Calculated properties

According to DFT (PBEsol), rhombohedral B$_5$As$_2$P$_3$ [R3m] (remark: without LO-TO splitting) has a top optical phonon of 796 cm⁻¹. At the PET-OMat-S+D3(BJ) (machine-learned potential) level, rhombohedral Sb$_4$Se$_3$ [R-3m] (at 1 gigapascals) (remark: without LO-TO splitting) shows a top optical phonon of 192 cm⁻¹. At the HSE06+D3 level, monoclinic AuPS$_2$ [Pm] (remark: without LO-TO splitting) shows a top optical phonon of 610 cm⁻¹. According to r²SCAN+rVV10, monoclinic C$_3$H$_3$N$_3$O$_2$ [P2$_1$/c] (remark: without LO-TO splitting) has a top optical phonon of 3278 cm⁻¹. At the DFT (PBEsol) level, rhombohedral ordered Ge$_{1.5}$Si$_{1.5}$N$_4$ [R3] (-0.75% isotropic strain within the (0001) plane) (remark: without LO-TO splitting) shows a top optical phonon of 915 cm⁻¹. According to r2SCAN meta-GGA, monoclinic Au$_3$O$_8$C$_2$ [P2$_1$/c] (remark: without LO-TO splitting) has a top optical phonon of 1487 cm⁻¹. According to DFT-LDA, orthorhombic YSrBa$_2$ [Pmmm] (remark: without LO-TO splitting) has a top optical phonon of 113 cm⁻¹. According to r2SCAN meta-GGA, alpha-LiBO$_2$ (remark: without LO-TO splitting) has a top optical phonon of 1491 cm⁻¹. At the r2SCAN meta-GGA level, monoclinic Cu$_2$Ge(PO$_4$)$_2$(OH)$_2$·4H$_2$O [P2$_1$/c] (remark: without LO-TO splitting) shows a top optical phonon of 3767 cm⁻¹. At the r²SCAN+U level, tetragonal Sn$_2$MnO$_6$ [P4$_2$/mnm] (remark: without LO-TO splitting) shows a top optical phonon of 769 cm⁻¹. According to r²SCAN+rVV10, (O2)PdF5 [P1] (remark: has imaginary modes; without LO-TO splitting) has a top optical phonon of 1745 cm⁻¹. At the HSEsol level, tetragonal NiPdIn$_2$ [P4/mmm] (shear strain of +6.75% between the [001] and [100] directions) (remark: without LO-TO splitting) shows a top optical phonon of 218 cm⁻¹. According to r²SCAN+rVV10, ZnMnTe2 [P-4m2] (remark: without LO-TO splitting) has a top optical phonon of 204 cm⁻¹. According to DFT (PBEsol), 6H-ZnS [P63mc] (at 4.5 GPa) (remark: without LO-TO splitting) has a top optical phonon of 361 cm⁻¹. Experimentally, ZnS (F-43m) at ambient pressure has a highest zone-centre phonon of 278 cm⁻¹ (at 16 K, by Raman scattering). At the r2SCAN meta-GGA level, orthorhombic NbTaAsP [Pmm2] (-1% isotropic strain within the (001) plane) (remark: without LO-TO splitting) shows a top optical phonon of 389 cm⁻¹. According to DFT-LDA, hexagonal Ni$_3$La$_2$Ge [P-6m2] (remark: without LO-TO splitting) has a top optical phonon of 254 cm⁻¹. At the r2SCAN meta-GGA level, trigonal Hg$_5$Be$_3$S$_6$Se$_2$ [P3m1] (remark: without LO-TO splitting) shows a top optical phonon of 637 cm⁻¹. According to PET-OMAD-S (machine-learned potential), cubic Ag$_3$Pt [Pm-3m] (uniaxial strain ∥ [111]: +1%) (remark: without LO-TO splitting) has a top optical phonon of 187 cm⁻¹. According to DFT (PBEsol), orthorhombic ordered Sn$_{0.5}$Si$_{0.5}$O$_2$ [Cmmm] (remark: without LO-TO splitting) has a top optical phonon of 826 cm⁻¹. According to DFT (PBEsol), rhombohedral SnGe$_4$SSe$_4$ [R3m] (uniaxial strain ∥ [0001]: -3%) (remark: doubtful: it relaxed to a cell whose proportions differ from the given one's by over 8%; without LO-TO splitting) has a top optical phonon of 229 cm⁻¹. At the PET-OMat-S (machine-learned potential) level, tetragonal RhTi$_2$Si$_2$ [P4/mbm] (remark: without LO-TO splitting) shows a top optical phonon of 458 cm⁻¹. At the DFT (PBEsol) level, trigonal RhLiNa$_2$H$_6$ [P-3m1] (remark: without LO-TO splitting) shows a top optical phonon of 1894 cm⁻¹. According to r2SCAN meta-GGA, Ti3B4 [Immm] (remark: without LO-TO splitting) has a top optical phonon of 835 cm⁻¹. According to HISS, orthorhombic Sn$_3$Rh$_3$Zr$_3$Li$_2$Na [Imm2] (at 12 gigapascals) (remark: without LO-TO splitting) has a top optical phonon of 446 cm⁻¹. At the r²SCAN+rVV10 level, monoclinic InBi$_2$S$_4$F [C2/m] (remark: has imaginary modes; without LO-TO splitting) shows a top optical phonon of 329 cm⁻¹. According to PET-OMat-S (machine-learned potential), monoclinic Bi$_3$Mn$_4$ [C2/m] (remark: without LO-TO splitting) has a top optical phonon of 213 cm⁻¹. According to PET-OMAD-S (machine-learned potential), Hg2Sn2AsSb3 [C2] (remark: without LO-TO splitting) has a top optical phonon of 203 cm⁻¹. According to PBEsol+D3(BJ)-ATM+SOC, cubic InTlFr$_2$Cl$_6$ [Fm-3m] (remark: without LO-TO splitting) has a top optical phonon of 283 cm⁻¹. At the r2SCAN meta-GGA level, CrB-type CaSi [Cmcm] (-3% uniaxial strain along [100]) (remark: without LO-TO splitting) shows a top optical phonon of 376 cm⁻¹. When CaSi (Cmcm) is measured, the highest zone-centre phonon is 355.9 cm⁻¹ (film, micro-Raman at room temperature). At the SOGGA level, trigonal InNaS$_2$ [P3m1] (remark: without LO-TO splitting) shows a top optical phonon of 303 cm⁻¹. Measurements on InNaS2 (rhombohedral layered, R-3m) find a highest zone-centre phonon of 293 cm⁻¹ (film, 300 K, Raman). At the r2SCAN meta-GGA level, hexagonal YO$_3$H$_3$ (remark: without LO-TO splitting) shows a top optical phonon of 3799 cm⁻¹. At the r2SCAN meta-GGA level, ZnNbPt2 [P4/mmm] (on the lattice of MgNbPt2) (remark: without LO-TO splitting) shows a top optical phonon of 213 cm⁻¹.